Calculated properties

r2SCAN predicts that Fe4GaAl3 (Pmmm) has a log moment slope with log volume of 0.84 and a hydrostatic bulk modulus of 140 GPa.
r2SCAN gives Np3PbTl2O12 (#166) a net spin moment (with spin-orbit coupling) of 0.89 μB per formula unit.
r²SCAN+rVV10 predicts that CoNiTe4 (#12) has a formation energy of -0.2 eV/atom.
r2SCAN gives AgPd3Te (#11) an interband ε2 (3 eV) of 11 and an interband ε2 (5 eV) of 6.7.
HSE06 with spin-orbit coupling predicts that AuPS4 (#2) has a valley splitting of the valence edge in HSE06 of 0.000 meV, a share of Rashba's pattern in the conduction edge's spins in HSE06 of 0.00 % and a share of Rashba's pattern in the valence edge's spins in HSE06 of 0.00 %.
HSE06 with spin-orbit coupling where it matters, averaged at 300 K, over all directions predicts that PbHfS3 (Pnma) has a mean hole mass in HSE06 of 0.84 mₑ.
WC gives Ti4Sn2CP (P-3m1) (1 + 1 superlattice) a density of states within about 0.4 eV of the Fermi level of 0.605 states/eV per atom.
HSE06 gives SbSiTe3 (R-3) a calculated least direct gap of 0.71 eV. When SbSiTe3 (R-3) is measured, the band gap is 0.6 eV (powder, optical absorption edge).